First-principles data

crystal	symmetry	system	functional	result	lab value
calcite-type magnesium carbonate	-	-	PET-OMAD-S (machine-learned potential)	lattice thermal conductivity (κ_xx + κ_yy + κ_zz)/3 at room temperature 16.58 W/m·K; κ_ph(300 K) perpendicular to the c axis 16.61 W/m·K; c-axis lattice thermal conductivity at room temperature 16.52 W/m·K; directionally averaged lattice thermal conductivity at room temperature without isotope scattering 16.94 W/m·K	thermal conductivity 5.83 W/(m K) (magnesite), thermal conductivity 5.83 W/(m K) (magnesite, polycrystal, 298 K), thermal conductivity 5.84 W/(m K) (magnesite, 293 K)
Y2CI2	R-3m	-	r2SCAN+rVV10	static dielectric constant ε_0 27.6	-
Sr4SiI3Br	C2/m	-	r²SCAN	mass density 3.77 g/cm^3; E_hull (compound itself excluded from the hull) 53 meV atom⁻¹; cohesive energy 3.42 eV/atom	-
zinc-blende aluminum arsenide	F-43m	+3% uniaxial strain along [001]	GGA-PBEsol	volume 23.1 Å3/atom	unstrained AlAs (F-43m): volume 22.67 Å³/atom (diffraction)
η-manganese(II) nitride	-	-	r²SCAN	mass density 6.05 g/cm^3; E_hull (compound itself excluded from the hull) -71 meV atom⁻¹; cohesive energy 4.44 eV/atom; Fermi-level density of states 0.28 per eV per atom	-
12R-lead(II) iodide	-	2D form, 3 layers	MACE-MPA-0+D3(BJ) (machine-learned potential)	energy of cleavage 0.19 J/m^2	-
BaCu2P4	Fddd	-	r²SCAN	volume 18.8 Å3/atom	-
CdAs2	I4122	-	LDA	calculated band gap 0.25 eV	band gap 1.0 eV (tetragonal)
GaIn2P3	P3m1	-	GGA-PBE	heat of formation -0.28 eV/atom	-
Ca2C	C2/m	-	PBEsol with the coupling to phonons	electronic specific heat coefficient γ 7.41 mJ/(mol K²)	-
Ca2Sc2CAs2	I4/mmm	-	r2SCAN+rVV10	magnetic moment per atom 0.00 μB/atom	-
TiWOs	P4mm	-	r²SCAN	mass density 15.44 g/cm^3; cohesive energy 7.32 eV/atom; Fermi-level density of states 0.291 per eV per atom	-